formula, source, unit cell volume [Å³]
"AgInSe2 (chalcopyrite, I-42d, 16 atoms per cell)", lab-measured, 432.8
"Cs2MnO4 (Pnma, 28 atoms per cell, diffraction)", lab-measured, 587.8
"YbAl2 (Cu2Mg type, Fd-3m, Z = 8)", lab-measured, 488.7
"CoUC2 (P4/nmm, 8 atoms per cell)", lab-measured, 89.43
"W5Ge3 (W5Si3 type, I4/mcm, 32 atoms per cell, quenched from 77 kbar synthesis, X-ray powder diffraction)", lab-measured, 473.5
"Mn3P (Cr3P type, I-4, Z = 8)", lab-measured, 385.1
"Ni3Ge (Pm-3m, Z = 1, polycrystal, powder X-ray diffraction)", lab-measured, 45.65
"Fe2BP3O12 (P63/m, Z = 2, 293 K, diffraction)", lab-measured, 413.8